First-principles data

With r²SCAN, we obtain for Hf₂Pd₂GaSb (I4̄2d) a phonon cut-off frequency ν_max of 214 1/cm, a highest LO phonon frequency at Γ of 214 1/cm, a ⟨ω_ph⟩ of 144 1/cm, a T_D derived from the average phonon frequency of 277 K, a widest phononic band gap of 0 1/cm and a ZPE of 26.9 meV atom⁻¹. With r²SCAN, we obtain for TmP5 (P21/m) a phonon cut-off frequency ν_max of 509 1/cm, a ⟨ω_ph⟩ of 272 1/cm, a T_D derived from the average phonon frequency of 522 K, a widest phononic band gap of 91 1/cm, a ZPE of 50.6 meV atom⁻¹ and a gravimetric heat capacity at constant volume (298 K) of 0.391 J/g·K. Calculations on Mg(BF₄)₂ (C2/m) with r2SCAN+rVV10 yield a phonon cut-off frequency ν_max of 1346 1/cm, a highest LO phonon frequency at Γ of 1343 1/cm, a ⟨ω_ph⟩ of 463 1/cm, a T_D derived from the average phonon frequency of 888 K, a widest phononic band gap of 160 1/cm and a ZPE of 86.1 meV atom⁻¹. With r²SCAN, we obtain for BaGeTeO₆ (P3̄1c) a phonon cut-off frequency ν_max of 734 1/cm, a highest LO phonon frequency at Γ of 734 1/cm, a ⟨ω_ph⟩ of 385 1/cm, a T_D derived from the average phonon frequency of 739 K, a widest phononic band gap of 46 1/cm and a ZPE of 71.7 meV atom⁻¹. With r²SCAN, we obtain for BaY₂Si₃O₁₀ (P2₁/m) a phonon cut-off frequency ν_max of 1084 1/cm, a highest LO phonon frequency at Γ of 1084 1/cm, a ⟨ω_ph⟩ of 442 1/cm, a T_D derived from the average phonon frequency of 848 K, a widest phononic band gap of 135 1/cm and a ZPE of 82.2 meV atom⁻¹. With r²SCAN, we obtain for La₃CoGaS₇ (P6₃) a phonon cut-off frequency ν_max of 388 1/cm, a highest LO phonon frequency at Γ of 388 1/cm, a ⟨ω_ph⟩ of 185 1/cm, a T_D derived from the average phonon frequency of 355 K, a widest phononic band gap of 34 1/cm and a ZPE of 34.4 meV atom⁻¹. With r2SCAN+rVV10, we obtain for tetragonal BiOI a phonon cut-off frequency ν_max of 497 1/cm, a highest LO phonon frequency at Γ of 497 1/cm, a ⟨ω_ph⟩ of 174 1/cm, a T_D derived from the average phonon frequency of 333 K, a widest phononic band gap of 77 1/cm and a ZPE of 32.3 meV atom⁻¹. Measurements on BiOI (P4/nmm) find a Debye temperature of 146 K (single crystal, calorimetric, relaxation calorimetry). With r²SCAN, we obtain for KCaVO₄ (Cmcm) a phonon cut-off frequency ν_max of 962 1/cm, a highest LO phonon frequency at Γ of 962 1/cm, a ⟨ω_ph⟩ of 345 1/cm, a T_D derived from the average phonon frequency of 662 K, a widest phononic band gap of 298 1/cm and a ZPE of 64.1 meV atom⁻¹. Calculations on olivine-type Mn₂SnSe₄ with r2SCAN+rVV10 yield a phonon cut-off frequency ν_max of 269 1/cm, a highest LO phonon frequency at Γ of 269 1/cm, a ⟨ω_ph⟩ of 135 1/cm, a T_D derived from the average phonon frequency of 259 K, a widest phononic band gap of 0 1/cm and a ZPE of 25.1 meV atom⁻¹. With r2SCAN+U, we obtain for NiRuF₆ (R3̄) a phonon cut-off frequency ν_max of 674 1/cm, a highest LO phonon frequency at Γ of 673 1/cm, a ⟨ω_ph⟩ of 305 1/cm, a T_D derived from the average phonon frequency of 585 K, a widest phononic band gap of 58 1/cm and a ZPE of 56.7 meV atom⁻¹. Calculations on Rb2KNi2F7 (I4/mmm) with r2SCAN+U yield a phonon cut-off frequency ν_max of 517 1/cm, a highest LO phonon frequency at Γ of 506 1/cm, a ⟨ω_ph⟩ of 218 1/cm, a T_D derived from the average phonon frequency of 418 K, a widest phononic band gap of 0 1/cm and a ZPE of 40.5 meV atom⁻¹. With r²SCAN, we obtain for Sr₂VN₃ (C2/c) a phonon cut-off frequency ν_max of 964 1/cm, a highest LO phonon frequency at Γ of 964 1/cm, a ⟨ω_ph⟩ of 335 1/cm, a T_D derived from the average phonon frequency of 643 K, a widest phononic band gap of 171 1/cm and a ZPE of 62.3 meV atom⁻¹. With r2SCAN+rVV10, we obtain for SrLaCuTe₂Se (Cmcm) a phonon cut-off frequency ν_max of 200 1/cm, a highest LO phonon frequency at Γ of 200 1/cm, a ⟨ω_ph⟩ of 106 1/cm, a T_D derived from the average phonon frequency of 203 K, a widest phononic band gap of 0 1/cm and a ZPE of 19.6 meV atom⁻¹. With r2SCAN+rVV10, we obtain for SrIn₂P₂ (P6₃/mmc) a phonon cut-off frequency ν_max of 320 1/cm, a highest LO phonon frequency at Γ of 320 1/cm, a ⟨ω_ph⟩ of 172 1/cm, a T_D derived from the average phonon frequency of 331 K, a widest phononic band gap of 31 1/cm and a ZPE of 32.0 meV atom⁻¹. Calculations on MgCuAs (P4/nmm) with r²SCAN (remark: may be too low, without LO-TO splitting) yield a phonon cut-off frequency ν_max of 293 1/cm. Calculations on Sr₂Mg₁₇ (P6₃/mmc) with r²SCAN yield a phonon cut-off frequency ν_max of 316 1/cm, a ⟨ω_ph⟩ of 168 1/cm, a T_D derived from the average phonon frequency of 322 K, a widest phononic band gap of 0 1/cm, a ZPE of 31.2 meV atom⁻¹ and a gravimetric heat capacity at constant volume (298 K) of 0.758 J/g·K. With r²SCAN, we obtain for BaCr4S7 (P21/c) a phonon cut-off frequency ν_max of 394 1/cm, a ⟨ω_ph⟩ of 229 1/cm, a T_D derived from the average phonon frequency of 439 K, a widest phononic band gap of 0 1/cm, a ZPE of 42.6 meV atom⁻¹ and a gravimetric heat capacity at constant volume (298 K) of 0.468 J/g·K. Calculations on Gd2O3 (R-3c) with r²SCAN yield a phonon cut-off frequency ν_max of 572 1/cm, a ⟨ω_ph⟩ of 278 1/cm, a T_D derived from the average phonon frequency of 533 K, a widest phononic band gap of 13 1/cm, a ZPE of 51.6 meV atom⁻¹ and a gravimetric heat capacity at constant volume (298 K) of 0.289 J/g·K. Experimentally, Gd2O3 (C2/m) has a Debye temperature of 362 K (polycrystal, from elastic constants, sonic resonance). Calculations on InGeS₃ (P3̄1m) with r2SCAN+rVV10 yield a phonon cut-off frequency ν_max of 415 1/cm, a highest LO phonon frequency at Γ of 415 1/cm, a ⟨ω_ph⟩ of 213 1/cm, a T_D derived from the average phonon frequency of 408 K, a widest phononic band gap of 43 1/cm and a ZPE of 39.6 meV atom⁻¹. With r²SCAN, we obtain for Ca6PdO8 (Fm-3m) a phonon cut-off frequency ν_max of 576 1/cm, a highest LO phonon frequency at Γ of 576 1/cm, a ⟨ω_ph⟩ of 318 1/cm, a T_D derived from the average phonon frequency of 610 K, a widest phononic band gap of 0 1/cm and a ZPE of 59.1 meV atom⁻¹. With r²SCAN, we obtain for HoCoSi2 (Cmcm) a phonon cut-off frequency ν_max of 445 1/cm, a ⟨ω_ph⟩ of 226 1/cm, a T_D derived from the average phonon frequency of 434 K, a widest phononic band gap of 0 1/cm, a ZPE of 42.1 meV atom⁻¹ and a gravimetric heat capacity at constant volume (298 K) of 0.317 J/g·K. With r²SCAN, we obtain for BaPbO₃ (Imma) (remark: has imaginary modes; may be too low, without LO-TO splitting) a phonon cut-off frequency ν_max of 625 1/cm. Calculations on body-centered cubic V with r²SCAN yield a phonon cut-off frequency ν_max of 269 1/cm, a ⟨ω_ph⟩ of 180 1/cm, a T_D derived from the average phonon frequency of 345 K, a widest phononic band gap of 0 1/cm, a ZPE of 33.4 meV atom⁻¹ and a gravimetric heat capacity at constant volume (298 K) of 0.458 J/g·K. In the lab, it shows a Debye temperature of 390 K. Calculations on C4H20MnN2O10S2 (P-1) with r2SCAN+U+rVV10 yield a phonon cut-off frequency ν_max of 3509 1/cm, a highest LO phonon frequency at Γ of 3509 1/cm, a ⟨ω_ph⟩ of 1143 1/cm, a T_D derived from the average phonon frequency of 2193 K, a widest phononic band gap of 1156 1/cm and a ZPE of 212.6 meV atom⁻¹.